Computed values

r2SCAN+rVV10 run on Ba4OI6 in P63mc finished: volumetric mass density = 5.10 g/cm3, formation energy with respect to competing phases = -26 meV/atom, energy of cohesion = 4.17 eV atom⁻¹
PBEsol run on CaLaIn2 in I4/mmm finished: electron-phonon-coupling-weighted log-average phonon energy = 10.1 meV, λ × mean-squared phonon energy = 47 meV²
r2SCAN run on YPtGa4 in Cmcm finished: volumetric mass density = 8.59 g/cm3, energy of cohesion = 4.23 eV atom⁻¹, density of states at the Fermi energy = 0.26 per eV per atom
PBE run on Rh2Ir3Si3 in P-3m1, no spin finished: volumetric mass density = 12.54 g/cm3, energy of cohesion = 6.51 eV atom⁻¹, density of states at the Fermi energy = 0.43 per eV per atom
PBEsol run on α-Hf, under 2 GPa finished: ρ(300 K) = 29.1 μΩ cm; vs experiment: Hf (hcp, P63/mmc) at ambient pressure: resistivity = 35.1 μΩ cm (298 K)
PBEsol run on Sr3Au4 in R-3 finished: V/N = 25.8 Å^3/atom
PBEsol run on CoNi4 in C2/m finished: magnetic moment = 0.83 μ_B/atom
r2SCAN+rVV10 run on InSnCl3 in Pnma finished: volumetric mass density = 4.04 g/cm3, formation energy with respect to competing phases = 50 meV/atom, energy of cohesion = 3.13 eV atom⁻¹
PBEsol run on AlCu in R-3m finished: V/N = 13.3 Å^3/atom; vs experiment: AlCu (C2/m): volume = 14.03 Å³/atom (diffraction)
r2SCAN run on low-temperature monoclinic BaBiO3 in P2_1/c finished: magnetic moment = 0.00 μ_B/atom
r2SCAN+rVV10 run on TlPSe2S in P4_2/mnm finished: volumetric mass density = 5.02 g/cm3, formation energy with respect to competing phases = 83 meV/atom, energy of cohesion = 3.11 eV atom⁻¹
Boltzmann equation in r2SCAN run on Li2Zn3Mo4N8 in R-3m, temperature: 300 finished: orientation-averaged phonon thermal conductivity at 300 K from r²SCAN Boltzmann transport calculations = 12.63 W/m·K, lattice thermal conductivity along the least conductive direction at 300 K (BTE, r2SCAN) = 1.61 W/m·K, κ_L anisotropy (max/min) at 300 K from the r²SCAN phonon BTE = 11.28, ⟨Γ/ω⟩ (phonon BTE, r2SCAN, 300 K) = 1.2 %, coherence fraction κ_C/(κ_P + κ_C) at 300 K from r2SCAN BTE calculations = 3 %